{"formula": "thallium cobaltinitrite (Tl3Co(NO2)6)", "sg": "#202", "xc": "hybrid DFT (HSE06)", "electronic contribution to the dielectric constant": 3.59, "refractive index (RI)": 1.89, "birefringence": 0.000, "sub-gap reflectivity R": 0.095, "electronic polarizability [Å³ per formula unit]": 34.0}
{"formula": "CuAlSeTe", "sg": "#160", "xc": "PET-OMat-S (machine-learned potential)", "formation energy [eV/atom]": -0.37}
{"formula": "calcium palladium oxide (CaPd3O6)", "sg": "#65", "xc": "DFT (r2SCAN)", "r²SCAN bandgap excluding SOC [eV]": 0.28}
{"formula": "barium lead nickel fluoride (BaPbNiF6)", "sg": "#143", "xc": "hybrid DFT (HSE06)", "theoretical minimum direct band gap [eV]": 6.14, "theoretical E_g^SOC [eV]": 5.72}
{"formula": "strontium titanium nitride (SrTiN2)", "sg": "#129", "experiment": "band gap 1.63 eV (polycrystal, optical absorption edge)", "xc": "GW (G₀W₀@PBE)", "theoretical E_gap [eV]": 1.96}
{"formula": "Li2BeSiSe4", "sg": "#82", "xc": "DFT (r2SCAN)", "shortest Be–Se bond length [angstrom]": 2.24, "shortest Si–Se bond length [angstrom]": 2.28, "shortest Li–Se bond length [angstrom]": 2.54}
{"formula": "barium platinum sulfide (BaPt2S3)", "sg": "#92", "xc": "DFT (r2SCAN)", "energy above the convex hull [meV per atom]": 0.0, "cohesion energy [eV/atom]": 4.89, "crystallographic density D_x [g/cm³]": 7.60, "formation energy per atom including spin-orbit coupling [eV/atom]": -1.156}
{"formula": "claudetite I (arsenic trioxide)", "case": "electrons", "xc": "r2SCAN + spin-orbit coupling", "S at carrier concentration 1e+18 cm⁻³ and T = 900 K [μV/K]": -707, "S at carrier concentration 1e+19 cm⁻³ and T = 900 K [μV/K]": -509, "S at carrier concentration 1e+20 cm⁻³ and T = 900 K [μV/K]": -314, "S at carrier concentration 1e+21 cm⁻³ and T = 900 K [μV/K]": -140}
{"formula": "MgGe2Se3", "sg": "Immm", "xc": "HSE06 + spin-orbit coupling", "thermoelectric power of the undoped crystal at 600 K with density-of-states scattering [μV/K]": 289, "thermoelectric power of the undoped crystal at 900 K with density-of-states scattering [μV/K]": 285}
{"formula": "intermetallic ScCu2Zn2", "sg": "#139", "xc": "DFT (r2SCAN)", "mean atoms-in-molecules (AIM) basin volume for Sc [Å³]": 11.9, "mean atoms-in-molecules (AIM) basin volume for Cu [Å³]": 17.4, "mean atoms-in-molecules (AIM) basin volume for Zn [Å³]": 14.8}
{"formula": "calcium magnesium copper antimonide (Ca3Mg2Cu2Sb4)", "sg": "#164", "case": "(0001) face, top layer Mg, then Sb, from the bulk band edges", "xc": "hybrid DFT (HSE06)", "surface ionisation energy [eV]": 2.91}
{"formula": "rhombohedral RbSmO2(0001) covered by cubic TiN(100)", "xc": "r2SCAN+rVV10", "shortest interatomic distance across the interface [angstrom]": 3.39, "interfacial dipole energy [eV]": 1.22}
{"formula": "FeMoO4Cl", "sg": "#129", "xc": "r2SCAN+U+rVV10", "shortest Mo–O bond length [angstrom]": 1.76, "shortest Fe–O bond length [angstrom]": 1.96, "shortest Fe–Cl bond length [angstrom]": 2.28}
{"formula": "Nb4CAs2", "sg": "Pbam", "xc": "DFT (r2SCAN)", "N(E_F) [per eV per atom]": 0.42}
{"formula": "cobalt aluminum boride (Co2AlB2)", "sg": "#65", "xc": "DFT (r2SCAN)", "mean Co spin moment together with the spin it induces in its surroundings [Bohr magnetons]": 0.53}
{"formula": "potassium cerium uranium selenide (K3CeU3Se8)", "sg": "#166", "xc": "r2SCAN+rVV10", "net spin moment [Bohr magnetons per atom]": 0.60}
{"formula": "strontium sodium sulfide (SrNa2S2)", "sg": "#164", "case": "on the lattice of SrAg2S2", "xc": "r2SCAN50", "theoretical E_g^dir [eV]": 6.952}
{"formula": "WTe2/PbI2 vdW heterojunction", "xc": "HSE06 with r2SCAN's spin-orbit shift", "theoretical E_g(PbI2) [eV]": 2.54, "theoretical E_g(WTe2) [eV]": 1.14}
{"formula": "YAlO3(100) with a Pd(001) overlayer", "xc": "r2SCAN+rVV10", "remark": "this method failed a lab check: a work of adhesion's change between two substrates", "ideal work of separation [J/m²]": 1.44, "work of adhesion W_ad (at most 2γ_metal) [J/m²]": 1.44, "wetting angle θ [deg]": 108}
{"formula": "rubidium barium thorium selenide (Rb2BaThSe4)", "sg": "#10", "xc": "DFT (PBEsol)", "Debye characteristic temperature from elastic data [K]": 186.7}
{"formula": "cesium hexafluoroscandate (Cs3ScF6)", "sg": "#225", "case": "on the lattice of Rb3ScF6", "xc": "DD-PBE0", "theoretical E_gap [eV]": 10.97}
{"formula": "monoclinic ScAl3N4(010) [wurtzite (11-20)]/trigonal CaCd2As2(0001)", "xc": "r2SCAN+rVV10 with HSE06 band edges", "valence band offset (ScAl3N4 relative to CaCd2As2) [eV]": -2.39, "conduction band offset (ScAl3N4 relative to CaCd2As2) [eV]": 1.75}
{"formula": "Mg2BrI3", "sg": "#6", "xc": "rVV10", "lowest optical-branch frequency at the BZ center (negative for an imaginary mode) [1/cm]": 61.06}
{"formula": "Ti2O2(PO4)", "sg": "C2/m", "xc": "r2SCAN+U shifted to the HSE06 gap", "zero-frequency electronic refractive index": 1.72, "electronic contribution to the dielectric constant": 2.95, "n at 589 nm": 2.22, "optical anisotropy Δn in the long-wavelength limit": 0.336, "refractive-index anisotropy at 589 nm": 1.384, "threshold energy for direct absorption of 1 per micrometer [eV]": 2.15}